Computed values

hexagonal zirconium molybdenum sulfide ZrMoS₄ [P-6m2], S_Mo×, 24-atom supercell, referenced to the pure elements
functional: optB88-vdW
formation enthalpy: 4.6 eV

Na3Li2Bi4 [I4/mmm], wavelength: 633, thickness: 10
functional: DFT (PBE)
CIE b*: 12
C* value in CIELAB colour space: 12
flat-surface absorptance averaged over the solar spectrum: 31 %
bandwidth of hyperbolic dispersion: 1.42 eV
difference in reflectivity between polarization directions at a wavelength of 633 nm: 58 points

B1 NaI
functional: r²SCAN+rVV10
magnetic moment per atom: 0.0 Bohr magnetons per atom

rock-salt LaS [Fm-3m], +1% biaxial strain in the (001) plane
functional: DFT (PBEsol)
basal-plane resistivity due to electron-phonon scattering at 300 K: 15.29 μΩ-cm
phonon contribution to the c-axis resistivity at 300 K: 14.03 μΩ-cm
electron-phonon coupling parameter: 0.368
average distance an electron travels between collisions at 300 K: 7.912 nm
measured: unstrained LaS (Fm-3m): resistivity = 25 μΩ cm (295 K)

tetragonal cesium potassium chloride CsKCl₂ [P4/mmm]
functional: DFT (PBEsol)
volume per atom: 37 Å³ per atom

cubic lithium gold oxide Li₃AuO [Pm-3m]
functional: hybrid DFT (HSE06)
theoretical smallest valence-to-conduction band separation at the same k-point: 1.09 eV

tetragonal cadmium mercury oxide CdHgO₂ [P4/mmm], superlattice with 1/1 periodicity
functional: DFT-LDA
remark: doubtful: the average over energy may be far from the value at the Fermi level itself, and can even change the other way
DOS within ~0.4 eV of E_F: 0.130 states/eV per atom

tetragonal Li₂ICl [P4/mmm]
functional: HSE06@PBE
theoretical energy gap: 5.5 eV

Li2V3O7 [P1]
functional: r²SCAN+U
volume per atom: 10 Å³ per atom

triclinic NaAs₃O₄Cl₂ [P1]
functional: r²SCANh
theoretical energy gap: 4.6 eV

Sr6PbSn2Se9 [Cm]
functional: r²SCAN+rVV10
magnetic moment per atom: 0.0 Bohr magnetons per atom

tetragonal Be₂B₂O₅ [I-42m]
functional: DFT (r2SCAN)
formation energy per atom: -2.7 eV/atom

tetragonal lithium platinum hydride Li₂PtH₄ [I4/mmm]
functional: r²SCAN+rVV10
volume per atom: 9 Å³ per atom

triclinic Ag₄TeSe₃S₄ [P1]
functional: DFT (PBEsol)
formation energy per atom: 0.0 eV/atom

YRh3C [Pm-3m]
functional: MS2
formation energy per atom: -0.4 eV/atom

monoclinic Rb₇V₂I₅Br₆ [C2/m]
functional: r²SCAN+U
volume per atom: 42 Å³ per atom

rock-salt YP [Fm-3m]
functional: DFT (r2SCAN)
remark: doubtful: the k-mesh, or the interpolation on it, may be too coarse
DOS within ~0.4 eV of E_F: 0.073 states/eV per atom

tetragonal lutetium iridium beryllium boride LuIr₂BeB [P4/nmm]
functional: DFT (r2SCAN)
formation energy per atom: -0.8 eV/atom

rhombohedral KSiB₆P [R3m]
functional: r²SCAN+rVV10
magnetic moment per atom: 0.0 Bohr magnetons per atom

Ca4Fe4O11 [P1]
functional: DFT (r2SCAN)
volume per atom: 11 Å³ per atom

tetragonal KAg₂SbS₄ [I-42m]
functional: r²SCAN+rVV10
remark: without LO-TO splitting
highest Γ-point phonon frequency: 378 cm-1

SrPd2Pb2 [C2/m]
functional: DFT (r2SCAN)
magnetic moment per atom: 0.0 Bohr magnetons per atom

hexagonal mercury zinc sulfide HgZnS₂ [P6₃mc]
functional: Stillinger-Weber (force field)
volume per atom: 22 Å³ per atom

zinc-blende CdTe [F-43m]
functional: MS2
theoretical energy gap: 1.0 eV
measured: band gap = 1.5 eV (bulk)